Computed values

1. AgAlTe2 (silver aluminum telluride) [I-42d]: PBEsol bulk modulus 50 GPa
2. Ba3AsI3 [P21/m]: r2SCAN+rVV10 theoretical least direct gap 1.65 eV
3. UNpSe5 [Pmmn]: r2SCAN density 8.79 g/cm³, cohesive energy 4.62 eV/atom, states at Fermi level 0.38 per eV per atom
4. LiAlGeO4 [Imma]: r2SCAN shear modulus 103 GPa, Young's modulus 255 GPa
5. Sr3SmZr4F25 [Cm]: PBE0 (remark: 4f levels left out) theoretical least direct gap 9.06 eV
6. Rb2LiAlCl6 [Fm-3m]: HSE06 theoretical band gap 5.52 eV
7. CsCl-type cobalt aluminide, (111) in-plane biaxial strain of +2.25%: EAM (force field) energy relative to the unstrained cell 9.190 meV/atom, mean in-plane stress, positive in tension 4.667 GPa
8. PbSb2Te4, sheet, bilayer, parallel stacking, Te over Sb: rev-vdW-DF2 theoretical smallest direct gap 0.492 eV
9. CsAgBr2 [Cmcm]: r2SCAN shear modulus 7 GPa, Young's modulus 19 GPa
10. PbThBr6 [P-6]: r2SCAN+rVV10 net magnetic moment 0.00 μB/atom
11. SrCrO2 [P4/mmm], transition: Néel: r2SCAN+U fit to orders, mean field mean-field Néel temperature by the fit to orders 924 K
12. delafossite CuAlO2 [R-3m], +1.5% uniaxial strain along [11-20]: PET-OMAD-S (machine-learned potential) volume 10.0 Å³/atom; vs experiment: unstrained CuAlO2 (R-3m): volume 10.04 Å³/atom (diffraction)
13. BAl2P2As [P3m1]: WC (remark: doubtful: it includes the strain energy of another functional's geometry) formation energy -0.29 eV/atom
14. ordered Hg0.5Cd0.5Se0.5Te0.5 [Pmm2]: PET-OMAD-S (machine-learned potential) lowest optical phonon at the zone centre (negative if imaginary) 20.02 cm⁻¹
15. MnCoNiGe [F-43m], transition: Curie: PBE force theorem, Monte Carlo Curie temperature by the force theorem 553 K
16. zinc-blende CdTe [F-43m], +1% biaxial strain in the (001) plane: PET-MAD-S 1.6 (machine-learned potential) energy relative to the unstrained cell 0.504 meV/atom, mean in-plane stress, positive in tension 0.267 GPa
17. La2ICl2 [C2/m]: HSE06 theoretical least direct gap 0.90 eV
18. FrAlHBr3 [Pnma]: HSE06+D3 formation energy -1.27 eV/atom
19. FeAsTe [P21/c]: r2SCAN density 7.95 g/cm³, energy above competing phases 112 meV/atom, cohesive energy 3.27 eV/atom; vs experiment: density 7.98 g/cm³ (arsenopyrite type, 298 K, X-ray density)
20. fcc platinum, pressure: 1.5 GPa: PET-OMat-S (machine-learned potential) volume 15.5 Å³/atom; vs experiment: Pt (Fm-3m) at ambient pressure: volume 15.09 Å³/atom (diffraction)
21. K2Cd2SnP [P4/nmm]: r2SCAN volume 28.8 Å³/atom
22. CsLiCd3Te4 [R3m]: r2SCAN net magnetic moment 0.00 μB/atom
23. LiBePS4 [I-4]: PBEsol volume 18.7 Å³/atom
24. Mn2FeF6 [P-1]: r2SCAN+U net magnetic moment 0.67 μB/atom